{"formula": "YScAlN3", "sg": "P3m1, trigonal", "case": "ε_biax = -3% in the (0001) plane", "xc": "PW91", "cell volume per atom [Å3/atom]": 10.9}
{"formula": "Tl3LuNb2O8", "sg": "P-3m1", "xc": "r2SCAN+rVV10", "cell volume per atom [Å3/atom]": 17.4}
{"formula": "Cs2Zn3TeS3", "sg": "P21/c, monoclinic", "xc": "HSEsol", "cell volume per atom [Å3/atom]": 27.4}
{"formula": "CuAu-ordered Ga2PAs", "xc": "PET-OMAD-S (machine-learned potential)", "cell volume per atom [Å3/atom]": 21.4}
{"formula": "cubic tantalum(IV) carbide", "case": "ε_biax = -0.5% in the (001) plane", "measured": "unstrained TaC (Fm-3m): volume = 11.04 Å³/atom (diffraction)", "xc": "DFT-PBEsol", "cell volume per atom [Å3/atom]": 10.8}
{"formula": "SrCd2In2", "sg": "I4/mmm, tetragonal", "xc": "DFT-PBEsol", "cell volume per atom [Å3/atom]": 26.6}
{"formula": "stannite Cu2ZnGeS4", "sg": "I-42m", "xc": "hybrid DFT (HSE06)", "cell volume per atom [Å3/atom]": 18.9}
{"formula": "B2 IrAl", "sg": "Pm-3m", "xc": "DFT (r2SCAN)", "cell volume per atom [Å3/atom]": 13.5}
{"formula": "VOsSi", "sg": "Pnma", "case": "no spin", "xc": "DFT (r2SCAN)", "cell volume per atom [Å3/atom]": 13.7}
{"formula": "GdGaF6", "sg": "Fm-3m", "xc": "DFT (r2SCAN)", "cell volume per atom [Å3/atom]": 17.3}
{"formula": "rhodium ditelluride (RhTe2)", "sg": "Pa-3, cubic", "measured": "volume = 22.27 Å³/atom (diffraction)", "xc": "DFT-PBEsol", "cell volume per atom [Å3/atom]": 22.1}
{"formula": "V2W3C2N3", "sg": "Pm, monoclinic", "case": "ε_biax = +1.5% in the (001) plane", "xc": "CHGNet 0.3.0 (machine-learned potential)", "cell volume per atom [Å3/atom]": 9.9}